Simulation summary

[B3LYP+D3(BJ)-ATM] GdScO3 (P-3m1), 2 + 2 superlattice: largest spin moment on one atom = 6.809 μB
[PBE+D3(BJ)] berndtite (stannic sulfide) (P3̄m1, trigonal), biaxially strained by -0.5% in the (0001) plane: lattice constant a = 3.655 Å, lattice constant c = 5.819 Å, density = 4.511 g/cm³, mean distance to the nearest neighbour = 2.581 Å, shortest distance from S to its first shell of neighbours = 2.581 Å, longest distance from S to its first shell of neighbours = 2.581 Å; vs measured: unstrained SnS2 (berndtite, P-3m1): density 4.5 g/cm³ (synthetic); unstrained SnS2 (hexagonal, P-3m1): a = 3.648, c = 5.899 Å
[r²SCAN] tetragonal In₃P₂As (I4̄m2, tetragonal): volume = 26.6 Å³/atom
[r²SCAN] monoclinic Na₂SnSe₃ (C2/m, monoclinic): energy of formation = -0.94 eV/atom
[PBE] cubic KNiH₃ (Pm3̄m, cubic): volume = 9.7 Å³/atom
[HSEsol] tetragonal RbAgBrCl₂ (I4/m, tetragonal): density = 4.17 g/cm³
[r²SCAN] monoclinic CaSO₄·2H₂O (C2/c, monoclinic): density = 2.34 g/cm³, energy above competing phases = 3 meV/atom, cohesive energy = 4.33 eV/atom; vs measured: density 2320 kg/m³ (natural)
[r²SCAN] tetragonal ZrNb₂Os (P4₂/mmc, tetragonal), wavelength: 633, thickness: 10: mean absorption of a small sphere in water from 700 to 1350 nm = 3.3 μm² per μm³, mean ε2 of the transitions between bands from 800 to 2500 nm = 59.2
[r²SCAN] tetragonal Na₂Sr₂Pd (I4/mmm, tetragonal): volume = 36.0 Å³/atom
[r²SCAN] monoclinic Ca₂B₂O₅ (dicalcium diborate) (P2₁/c, monoclinic): density-of-states mass of the electrons = 0.54 mₑ, electron mass in the lightest direction = 0.44 mₑ, electron mass in the heaviest direction = 0.65 mₑ, electrons' distance to the next band at their edge = 0.49 eV, density-of-states mass of the holes = 6.17 mₑ, hole mass in the lightest direction = 1.37 mₑ
[PBEsol] cubic Cs₂GeCl₆ (caesium hexachlorogermanate) (Fm3̄m, cubic): Poisson's ratio (Hill average) = 0.272, longitudinal speed of sound in a polycrystal = 2.411 km/s, transverse speed of sound in a polycrystal = 1.349 km/s, elastic Debye temperature = 144.6 K
[PET-OMat-S (machine-learned potential)] trigonal GaAl₂N₃ (P3m1, trigonal), Ga-site Cd, sublattice concentration 1/4: substitution energy = 3.73 eV
[PBEsol] B1 lithium chloride: volume = 16.3 Å³/atom; vs measured: volume 17.00 Å³/atom (diffraction)
[r²SCAN] Heusler Rh₂MnPb: net moment = 1.26 μB/atom; vs measured: net moment 1.03 μB/atom
[MACE-MPA-0 (machine-learned potential)] tetragonal AlNiBN (P4/nmm, tetragonal): lowest optical phonon at the zone centre (negative if imaginary) = -339.9 cm⁻¹
[PW91] wurtzite ZnO (P63mc): hole mass (harmonic mean over directions) = 0.464 m_e; vs measured: hole mass 0.59 m_e (wurtzite, single value)